PrOS [Cmce], (311) surface
functional: DFT (r2SCAN)
specific surface energy: 0.77 J/m2

IrGa on InAlAs2(110)
functional: DFT (r2SCAN)
interfacial energy σ: 0.75 J/m2

CuRh3La2P4 [P-4m2, No. 115]
functional: DFT (r2SCAN)
EFG Vzz (La): 1.87 ×10²¹ V/m²
quadrupole asymmetry parameter for lanthanum: 0.41
absolute value of the nuclear quadrupole coupling constant of lanthanum: 9.30 MHz
highest ν_NQR(La): 1.96 MHz
EFG Vzz (Cu): 0.72 ×10²¹ V/m²
quadrupole asymmetry parameter for copper: 0.00

La3AgSn [C2/m]
functional: DFT (r2SCAN)
Drude plasma frequency: 2.08 eV
rms electron group velocity at EF: 2.49 ×10⁵ m/s
ρλ: 30.4 ×10⁻¹⁶ Ω m²
minimum plasma frequency: 1.84 eV
largest principal plasma frequency: 2.27 eV
ρλ product along the best axis: 25.7 ×10⁻¹⁶ Ω m²

amorphous Si0.6Sr0.4O0.97N0.42 on InGaSb2
functional: r2SCAN with hybrid band edges
remark: a learned potential made the glass; this method failed its lab check
conduction band lineup (insulator measured from the semiconductor): 3.339 eV
valence band lineup (semiconductor measured from the insulator): 2.367 eV

dilanthanum trisulfide (La2S3) [Pnma, No. 62], substitutional magnesium on the lanthanum site (MgLa), multiplicity 4, Wyckoff letter c, fractional position 0.26, 0.25, 0.96
functional: r2SCAN+rVV10 with HSE06 band edges
emission bandwidth at room temperature for electron capture by a center of charge 0: 0.37 eV

Rb2MoO3(SeO3) [Pnma]
functional: DFT (r2SCAN)
per-axis rms displacement of Rb atoms from equilibrium at 298 K: 0.141 Å
per-axis rms displacement of Mo atoms from equilibrium at 298 K: 0.097 Å
per-axis rms displacement of Se atoms from equilibrium at 298 K: 0.130 Å
per-axis rms displacement of O atoms from equilibrium at 298 K: 0.141 Å

K2NiF4-type CrSr2O4
functional: DFT (r2SCAN)
mean atomic volume: 12.9 Å^3/atom
experiment: CrSr2O4 (Pna21): volume 14.80 Å³/atom (diffraction)